Sr7Ga16CrTe16Se16 in P2 by HSEsol (remark: the magnetic order is undecided) → net magnetic moment μ 0.07 μB/atom
GdLuO3 in Pba2 by r2SCAN (remark: the magnetic order is undecided) → net magnetic moment μ 0.00 μB/atom
Pt4AuCu in P4/mmm by HSE12s → computed bandgap energy 0.00 eV
Ba2ZnO2Cl2 in C2/m by MACE-MPA-0 (machine-learned potential) → Hill shear modulus 11.80 GPa, aggregate Young's modulus Y (VRH) 31.62 GPa, Hill-averaged Poisson ratio 0.340, longitudinal wave speed cL in a polycrystal 3.363 km/s, transverse wave speed cT in a polycrystalline solid 1.656 km/s, Debye temperature from elastic wave velocities 190.8 K
IrNiCu3Al5 in Cm by vdW-DF-C09 (remark: doubtful: it includes the strain energy of another functional's geometry) → ΔHf -0.41 eV atom⁻¹
NiSb2F12 in P-1 by r2SCAN+U+rVV10 → E_hull 0.0 meV per atom, ρ_calc 4.66 g/cm^3, energy of formation including the spin-orbit interaction -2.438 eV atom⁻¹
Y6Au2Se3S in C2/m by r2SCAN → electronic DOS at the Fermi energy 0.46 per eV per atom
(0001)-oriented Pb3As2 surface in R-3m by r2SCAN+rVV10 → γ_surf 0.31 J m⁻²
(Ga2O3)0.285(SnO2)0.556(ZnO)0.119(Al2O3)0.04 glass by r2SCAN+rVV10 (remark: a learned potential made the glass; this method failed its lab check; its conductivities tend to be low) → AF thermal conductivity at 100 K 0.437 W/(m·K), AF thermal conductivity at 150 K 0.588 W/(m·K), AF thermal conductivity at 200 K 0.692 W/(m·K), AF thermal conductivity at 250 K 0.766 W/(m·K), AF thermal conductivity at 400 K 0.885 W/(m·K), AF thermal conductivity at 500 K 0.921 W/(m·K)
SnGeSi6 in Pmm2, +3% shear strain between [010] and [001] by HSE06 → lowest zone-centre optic mode frequency (negative when imaginary) 78.06 cm^-1
NaNpO2(CO3) in Pmn21 by r2SCAN shifted to the HSE06 gap → long-wavelength refractive index 1.67, electronic contribution to the dielectric constant 2.80, index of refraction at 589 nm 1.69, long-wavelength birefringence 0.163, Δn(589 nm) 0.169, V-number 57
LaCuSe2 in P21/c, F substitutional on Se, site 4e at 0.09 0.72 0.5, in the growth that favours it most by r2SCAN with HSE06 band edges → defect formation energy of the +1 charge state for EF at the valence band edge 0.69 eV, defect formation energy of the 0 charge state for EF at the valence band edge 2.40 eV, defect formation energy of the -1 charge state for EF at the valence band edge 4.35 eV
(Y2O3)0.79(Al2O3)0.16(La2O3)0.05 glass by r2SCAN+rVV10 (remark: a learned potential made the glass; this method failed its lab check; its conductivities tend to be low) → Allen–Feldman thermal conductivity κAF at room temperature 0.891 W/(m·K), coefficient of thermal diffusivity at room temperature 0.386 mm²/s
CuGa2SeS3 in P1 by r2SCAN → C44 27.4 GPa, C55 24.5 GPa, C66 30.9 GPa, C14 -1.6 GPa, C15 -2.0 GPa, C16 3.9 GPa
orthorhombic BaSi2 in Pnma by HSE06 → computed smallest valence-to-conduction band separation at the same k-point 1.41 eV, bandgap calculated with spin–orbit coupling (SOC) 1.28 eV [measured: band gap 1.24 eV (diffuse reflectance); BaSi2 (Pnma): smallest direct gap 1.39 eV (film, 500 nm, 295 K, direct absorption edge from photocurrent spectrum)]
ScPt2Sn2 in P21/m by r2SCAN → computed bandgap energy 0.00 eV
Li2SrGeS4 in I-42m by r2SCAN → E_hull 0.0 meV per atom, E_coh 4.02 eV atom⁻¹, ρ_calc 2.98 g/cm^3 [measured: density 3.027 g/cm³ (tetragonal, X-ray density)]
(NH4)2TcCl6 in Fm-3m by HSE06 → computed bandgap energy 3.05 eV
ZnS1−xSex (x = 0.6875)/CdxMg1−xS (x = 0.125) heterojunction, strained to Zn0.625Cd0.375S (001) by HSE06 with spin–orbit coupling → electron barrier from ZnS0.3125Se0.6875 into Cd0.125Mg0.875S 0.240 eV, hole barrier from ZnS0.3125Se0.6875 into Cd0.125Mg0.875S 1.246 eV, computed band gap Eg of ZnS0.3125Se0.6875 2.557 eV, computed band gap Eg of Cd0.125Mg0.875S 4.043 eV
Ir2ZnB2 in I4/mmm, CB electrons by r2SCAN with spin–orbit coupling (remark: The undoped crystal's own electrons and holes change the coefficient by 10 μV/K or more up to 10²¹ per cm³ at 300 K, up to 10²¹ at 600 K and up to 10²¹ at 900 K, and the second set's often at heavier doping and lower temperature too. Those values, of which some even have their sign reversed, hang on the overlap, and on giving electrons and holes the same relaxation time. r2SCAN can close a real gap. HSE06 gives these bands no gap) → thermopower at room temperature for a doping level of 1e+18 cm⁻³ 9 μV/K, thermopower at room temperature for a doping level of 1e+19 cm⁻³ 8 μV/K, thermopower at room temperature for a doping level of 1e+20 cm⁻³ 7 μV/K, thermopower at room temperature for a doping level of 1e+21 cm⁻³ -12 μV/K
La2In3Ga in Fmmm by r2SCAN → La 5d electron count per atom (filled states) 2.0, centre of gravity of the occupied La 5d states with respect to the Fermi energy -1.56 eV, La 4f electron count per atom (filled states) 0.1, centre of gravity of the occupied La 4f states with respect to the Fermi energy -1.26 eV, In 5s electron count per atom (filled states) 1.0, centre of gravity of the occupied In 5s states with respect to the Fermi energy -6.10 eV
CuCr2O4 in I41/amd by r2SCAN+U → Js 0.82 T [measured: net moment 0.104 μB/atom (at 2 K, by SQUID magnetometry, on a powder)]
Rh10SnPb in C2/m by WC → computed bandgap energy 0.00 eV
Pb6SSe4Te in P3m1, -1.2% biaxial strain in the (0001) plane by PBEsol → total energy per atom referenced to zero strain 1.935 meV per atom, ⟨σ∥⟩ (tension positive) -0.885 GPa